Crystal & Space group & System & measured & Method & Remark & Average volume per atom [Å³ per atom] \\
\hline
Mg2B & R3m & - & - & r²SCAN & - & 15.8 \\
Al2N & R-3m & - & - & SCAN+rVV10 & - & 10.8 \\
VMoN2 & P-6m2, No. 187 & - & - & r²SCAN+D3(BJ) & - & 9.2 \\
Mg3Rh4Ge & P4/mmm, No. 123 & - & - & r²SCAN & - & 14.2 \\
calcite-type CdCO3 & - & - & volume = 11.39 Å³/atom (diffraction) & r²SCAN & - & 11.5 \\
AgGaS2 & P3m1, No. 156 & - & AgGaS2 (I-42d): volume = 21.15 Å³/atom (diffraction) & PET-OMAD-S (machine-learned potential) & - & 18.4 \\
La4Se3S3 & P-1, No. 2 & SL with (m, n) = (2, 2) & - & GGA-PBEsol & - & 27.6 \\
HfSi3C4 & P-43m, No. 215 & ordering with Imm2 symmetry, 50% of pairs unlike & - & GGA-PBEsol & - & 11.6 \\
HfVO4 & C2/m, No. 12 & +2.4% (001) biaxial strain & - & GGA-PBEsol & - & 13.2 \\
FeMn3B2 & Fmm2, No. 42 & +2% (001) biaxial strain & - & r²SCAN & - & 8.6 \\
BiAsTe3 & P21/m & - & - & SevenNet-l3i5 (machine-learned potential) & - & 35.3 \\
Zr2NbMo5 & C2/m & - & - & r²SCAN & - & 17.2 \\
Cu2PdAuSn2 & P4/nmm, No. 129 & SL with (m, n) = (2, 2) & - & MACE-MPA-0 (machine-learned potential) & - & 18.0 \\
Ti2S3 & P21/m & - & - & r²SCAN & - & 17.9 \\
CrFe4Ir4 & I4/mmm, No. 139 & - & - & GGA-PBEsol & doubtful & 12.4 \\
CaY4 & I4/m, No. 87 & - & - & GGA-PBEsol & - & 32.0 \\